DFT results

With HSE, we obtain for C1 Ge2 Sn1 in R3m (at 4 gigapascals) a calculated band gap Eg of 0.00 eV. With HSE, we obtain for TaPd6Al in P4/mmm (+2% uniaxial strain along [001]) a calculated band gap Eg of 0.00 eV. Calculations on Zr5Co4 in C2/m with r²SCAN yield a calculated band gap Eg of 0.00 eV. Calculations on Ba1 O3 Sb1 in R-3 (-2.25% (11-20) biaxial strain, out-of-plane dimension fixed) with HSE yield a calculated band gap Eg of 1.65 eV. In the lab, unstrained Ba1 O3 Sb1 (breathing-distorted cubic perovskite, Fm-3m) shows a smallest direct gap of 2.54 eV (powder, 300 K, diffuse reflectance spectroscopy). Calculations on Be2 Hg2 Se1 Te3 in P3m1 with WC yield a calculated band gap Eg of 0.00 eV. With DFT-LDA, we obtain for the (100) face of Co1 Ni1 Ta1 in I4mm (film thickness 6.2 Å) a calculated band gap Eg of 0.00 eV. Calculations on magnesite (MgCO3) in R-3c with HSE yield a calculated band gap Eg of 7.19 eV. Calculations on Au1 Bi1 O6 Sr2 in C2/m with r²SCAN yield a calculated band gap Eg of 1.88 eV. With HSE, we obtain for Co3 Cr3 O16 Sb2 in P1 a calculated band gap Eg of 2.08 eV. With HSE, we obtain for Cr1 O24 Sb3 V6 in R3 a calculated band gap Eg of 3.46 eV. With HSE, we obtain for B5 Br1 Eu2 O9 in Pnn2 a calculated band gap Eg of 3.36 eV. With HSE, we obtain for Li3 Np1 Se6 V2 in P-1 a calculated band gap Eg of 1.25 eV. Calculations on Be1 Se1 Te4 Zn4 in Imm2 with HSEsol yield a calculated band gap Eg of 2.25 eV. With HSE, we obtain for Nb1 O8 Sc2 Ta1 in Pnc2 (at 12 gigapascals) a calculated band gap Eg of 4.58 eV. Calculations on Ba2 Ca1 O6 Ru1 in I4/m with HSE (remark: not the ground state; doubtful) yield a calculated band gap Eg of 0.54 eV. Calculations on Ge2Sb2S5 in P-3m1 with r²SCAN yield a calculated band gap Eg of 0.13 eV. Calculations on As1 S3 Y3 in Pm-3m with HSE yield a calculated band gap Eg of 1.04 eV. With HSE, we obtain for Au1 Cu1 S1 in Cmcm a calculated band gap Eg of 1.60 eV. With HSE, we obtain for Y2MnCrO6 in P21/c a calculated band gap Eg of 2.53 eV. With TASK, we obtain for Fr2 Se3 in Cmc21 a calculated band gap Eg of 1.72 eV. Calculations on La1 Se4 Tl5 in C2/m with HSE yield a calculated band gap Eg of 0.80 eV. Calculations on Ba1 O3 Pt1 in P63mc with HSE yield a calculated band gap Eg of 3.73 eV. With HSE, we obtain for Cd3 Mg1 Se1 Te3 in Cm a calculated band gap Eg of 1.63 eV. With HISS, we obtain for a slab model of the (100) surface of Br5 In1 Na4 (slab thickness ca. 14 Å, Miller indices {310} in the underlying cubic lattice, K substitution at the outermost Na positions) a calculated band gap Eg of 2.99 eV.